compound & symmetry & system & method & remark & result & experimental value \\
\hline
tetragonal La2MgCu4Al3 & P-4m2 & - & r2SCAN & - & La-5d N(E_F) per eV per La atom 1.40; La-4f N(E_F) per eV per La atom 0.089; Cu-3d N(E_F) per eV per Cu atom 0.12; Al-3p N(E_F) per eV per Al atom 0.71 & - \\
orthorhombic Ga5P3Se3 & Pmm2 & - & r2SCAN & - & heat of formation -0.60 eV/atom & - \\
amorphous Zr0.72Hf0.19Al0.09O0.978N0.652 & - & - & r2SCAN+rVV10 & a learned potential made the glass & mass density (ρ) 6.297 g/cc; E 159 GPa; average cation CN 5.90; average distance between bonded atoms 2.130 Å; energy of formation from the elements -2.79 eV/atom & - \\
hexagonal CsHg3F9 & P6/mmm & - & r2SCAN & - & number of electrons in occupied 5p states per Cs atom 6.0; cesium 5p band centre (filled states only, Fermi level at zero) -5.98 eV; number of electrons in occupied 5d states per Hg atom 9.6; mercury 5d band centre (filled states only, Fermi level at zero) -4.78 eV; number of electrons in occupied 2p states per F atom 5.7; fluorine 2p band centre (filled states only, Fermi level at zero) -2.76 eV & - \\
triclinic Ni6Ir2Ge & P-1 & - & r2SCAN & - & total spin moment (SOC included) 3.20 μB per formula unit & - \\
amorphous B62Si22Zn16 oxide & - & - & r2SCAN+rVV10 & a learned potential made the glass & mass density (ρ) 2.382 g/cc; E 37.643 GPa; average cation CN 3.388; average distance between bonded atoms 1.544 Å; energy of formation from the elements -2.484 eV/atom & - \\
ErSb on GaN(000-1) & - & - & r2SCAN with HSE06 band edges & this method failed its lab check; 4f levels left out & electron barrier height 0.24 eV; hole barrier height 2.91 eV & - \\
cubic YCuAgAl & F-43m & - & r2SCAN & - & Bader partial charge averaged over Y sites 1.61 e; Bader partial charge averaged over Cu sites -0.85 e; Bader partial charge averaged over Ag sites -1.12 e; Bader partial charge averaged over Al sites 0.37 e & - \\
tetragonal Ca2Ag4InSn3 & P-4m2 & - & r2SCAN & - & Bader partial charge averaged over Ca sites 1.44 e; Bader partial charge averaged over Ag sites -0.56 e; Bader partial charge averaged over In sites 0.15 e; Bader partial charge averaged over Sn sites -0.26 e & - \\
orthorhombic Cs2NaScP2 & Ibam & - & HSE06 & - & theoretical E_g^dir 2.32 eV; bandgap calculated with spin–orbit coupling (SOC) 1.92 eV & - \\
o-HfO2 & Pca21 & - & GW (G0W0 from r2SCAN) & - & theoretical band gap E_g 6.52 eV & HfO2 (phase not stated): band gap = 5.68 eV \\
Ti4CuZn & P4/mmm & - & r2SCAN & - & zz component of the Cu electric-field-gradient tensor in its principal axis system -4.24 ×10²¹ V/m²; asymmetry parameter η of the Cu EFG tensor 0.00; absolute value of eQV_zz/h at the copper nucleus 22.6 MHz; maximum copper nuclear quadrupole resonance (NQR) frequency 11.3 MHz; zz component of the Zn electric-field-gradient tensor in its principal axis system -1.44 ×10²¹ V/m²; asymmetry parameter η of the Zn EFG tensor 0.00 & - \\
RuB2 contact to 3C-SiC(110) & - & - & r2SCAN with HSE06 band edges & this method failed its lab check & electron barrier height 0.65 eV; hole barrier height 1.57 eV & - \\
tetragonal LaScO2Te & I4mm & - & PBEsol & - & lowest zone-centre optic mode frequency (negative when imaginary) 73.47 1/cm; mean high-frequency relative permittivity 8.539; orientationally averaged refractive index in the long-wavelength limit 2.922 & - \\
chalcopyrite ZnGeP2 & I-42d & - & r2SCAN+SOC & - & Seebeck coefficient S_a of the undoped material at 900 K 57 μV/K; Seebeck coefficient S_c of the undoped material at 900 K -52 μV/K & - \\
fluorite-type PtSn2 & - & ruthenium-on-platinum substitution (Ru_Pt), 1 in 8 & PBEsol & doubtful & density of states within about 0.4 eV of the Fermi energy 0.320 states/eV per atom & - \\
rhombohedral FeTi3Te6 & R-3 & - & r2SCAN & - & N(E_F) including spin-orbit coupling 0.40 per eV per atom & - \\
15R-ZnS & - & +1.6% biaxial strain in the (0001) plane & PBEsol & - & V/N 19.6 Å³/atom & unstrained ZnS (15-layer polytype, R3m): volume = 19.85 Å³/atom (diffraction) \\
tetragonal Ag4SSe & P4mm & - & LDA & - & V/N 20.9 Å³/atom & - \\
ZrNiRhIr & Pmmm & - & r2SCAN & metallic, and in good metals electrons carry most of the heat & electronic thermal conductivity κ_e at 300 K estimated using the Wiedemann-Franz law 48 W m-1 K-1; B/G 2.00; v_l 5.43 km/s; transverse sound velocity 2.97 km/s; mean sound speed 3.31 km/s; Debye temp. 404 K; amorphous limit of the lattice thermal conductivity 1.1 W m-1 K-1 & - \\
Y2PtAl8 & P4/mmm & - & r2SCAN & - & elastic constant C11 202 GPa; elastic constant C12 29.7 GPa; elastic constant C13 47.6 GPa; elastic constant C33 188 GPa; elastic constant C44 67.7 GPa; elastic constant C66 58.3 GPa & - \\
tetragonal Tc2Al(110) slab & I4/mmm & - & r2SCAN & - & electron work function 4.68 eV & - \\
tetragonal Ho2Cu2In & P4/mbm & - & r2SCAN & without LO-TO splitting & highest phonon wavenumber at q = 0 (without LO–TO splitting) 186 1/cm & - \\
LaCo0.25Ru0.75Si & P4/nmm & random alloy & r2SCAN+rVV10 & - & ΔE_mix 5.4 meV/atom; regular-solution interaction parameter 0.086 eV per shared site; net spin moment m_s 0.00 μB per atom; calculated density 6.86 g/cc; relative volume deviation from Vegard's law -0.4 % & - \\
TiP2 & Pnma & - & r2SCAN+rVV10 & - & calculated density 4.31 g/cc; signed distance to the hull of all other phases (positive above) -30 meV/atom; cohesion energy 4.92 eV/atom; electronic density of states at the Fermi level N(E_F) 0.20 per eV per atom & TiP2 (phase not stated): density = 4.272 g/cm³ (X-ray) \\
Ba2YbTaO6 & I4/m & - & r2SCAN & - & density of states effective mass for electrons 6.7 m₀; N_c at 300 K 4.4e+20 cm^-3; energy difference from the first conduction band to the next with the same spin 2.73 eV; energy separation to the opposite-spin conduction band minimum 2.61 eV; effective mass of a hole (m*_h) 3.8 m₀; density-of-states mass m_d* for holes 3.8 m₀ & - \\
TaCo4Ga3 & I4/mmm & (100) surface & r2SCAN & - & surface energy γ 1.96 J/m² & - \\
monoclinic Ba3Zn4Al2 & C2/m & - & r2SCAN & - & ρλ figure of merit along the worst transport axis 50.1 ×10⁻¹⁶ Ω m² & - \\
monoclinic RbNa2Fe3(P2O7)2Cl & C2/c & - & r2SCAN+U & - & absolute value of eQV_zz/h at the sodium nucleus 2.09 MHz; maximum sodium nuclear quadrupole resonance (NQR) frequency 1.07 MHz; zz component of the Cl electric-field-gradient tensor in its principal axis system -7.15 ×10²¹ V/m²; asymmetry parameter η of the Cl EFG tensor 0.21; absolute value of eQV_zz/h at the chlorine nucleus 14.1 MHz; maximum chlorine nuclear quadrupole resonance (NQR) frequency 7.11 MHz & - \\
Mn4FeGa & C2/m & - & r2SCAN & doubtful & net magnetization 0.09 μB per atom & - \\
tetragonal Zn5TeSe4 & I-4m2 & electron carriers & HSE06+SOC & - & thermopower S with 1e+18 carriers/cm³ at 900 K -383 μV/K; thermopower S with 1e+19 carriers/cm³ at 900 K -196 μV/K; thermopower S with 1e+20 carriers/cm³ at 900 K -68 μV/K & - \\
trigonal NaCeCdCl6 & P-31c & - & r2SCAN+U & - & Bader partial charge averaged over Na sites 0.90 e; Bader partial charge averaged over Ce sites 2.11 e; Bader partial charge averaged over Cd sites 1.23 e; Bader partial charge averaged over Cl sites -0.71 e & - \\